Simulation summary

Compound & Space group & Case & Functional & Remark & Volume [Å³ per atom] & lab value \\
\hline
Br8GaNpSn2 & P2/m, monoclinic & - & r2SCAN+rVV10 & - & 34.7 & - \\
MgHfNi2Bi2 & I-42d & - & r2SCAN & - & 19.9 & - \\
NpPb2Se6Tl3 & C2/m, monoclinic & - & r2SCAN+rVV10 & - & 29.8 & - \\
CoFeV10 & I4/mmm, tetragonal & - & SevenNet-0 (machine-learned potential) & - & 12.9 & - \\
GaPd8Sn2 & Immm, orthorhombic & - & r2SCAN & - & 16.3 & - \\
Ga3HoRu & Pm-3m, cubic & - & r2SCAN & - & 17.1 & - \\
wurtzite SeZn & - & -4.5% biaxial strain in the (10-10) plane & r2SCAN+D4 & - & 21.4 & unstrained SeZn (P63mc): volume 22.39 Å³/atom (diffraction) \\
Mg8Sn & I4/mmm, tetragonal & - & r2SCAN & - & 22.6 & - \\
MgTa4Se8 & C2/m & - & r2SCAN & - & 22.2 & - \\
GaIn2Lu2N5 & R-3m, rhombohedral & - & SevenNet-l3i5 (machine-learned potential) & - & 12.5 & - \\
SrIrF6 & R-3 & - & PBEsol & doubtful & 18.1 & - \\
BaMgO5Y2 & Immm, orthorhombic & - & r2SCAN & - & 13.8 & - \\
KO2Sc & P63/mmc, hexagonal & - & r2SCAN & - & 13.6 & - \\
NOF3 & P21/c & - & r2SCAN+rVV10 & - & 12.3 & - \\
AsCaMg2P & P3m1, trigonal & - & r2SCAN & - & 22.4 & - \\
FePd7 & Fm-3m, cubic & - & PBEsol & - & 14.3 & - \\
Ag3K3P2 & R-3m, rhombohedral & - & r2SCAN+rVV10 & - & 25.7 & - \\
LaZnGe & P63/mmc & - & r2SCAN & - & 23.1 & - \\
ordered Hf0.5Zr0.5Co2 & P-3m1, trigonal & - & HISS & doubtful: the cell isn't fully relaxed & 14.8 & - \\
Hg2N3Ti4 & R-3m, rhombohedral & - & r2SCAN & - & 12.8 & - \\
ordered Sn0.25Si0.75 & Pmmn, orthorhombic & - & PET-OMAD-S (machine-learned potential) & - & 23.2 & - \\
Ac2Na3S6Tb & C2/m, monoclinic & - & r2SCAN+rVV10 & - & 25.6 & - \\
CaMgSi2O6 & C2/c & - & r2SCAN & - & 12.5 & volume 10.97 Å³/atom (diffraction) \\
BaCaCoN2 & P4/nmm, tetragonal & - & r2SCAN & - & 19.0 & - \\
BaScZn10 & Pmmm, orthorhombic & - & r2SCAN & - & 17.6 & - \\
Au5PPt4 & C2/m, monoclinic & - & r2SCAN & - & 16.5 & - \\
B2PAs & P-4m2 & - & r2SCAN & - & 12.6 & - \\
Ba5Sr2Mg & Pmc21 & - & r2SCAN & - & 58.3 & - \\
B2 MnPd & - & -2% biaxial strain in the (110) plane & r2SCAN & not the ground state & 14.8 & unstrained MnPd (Pm-3m): volume 15.63 Å³/atom (diffraction) \\
Hg5Pd2PtTe & P-4m2, tetragonal & - & r2SCAN+rVV10 & - & 22.1 & - \\
FePt6Ni & P4/mmm & +2% biaxial strain in the (001) plane & PBEsol & - & 14.3 & - \\
CuMg2Sr & Cmcm, orthorhombic & - & r2SCAN & - & 25.3 & - \\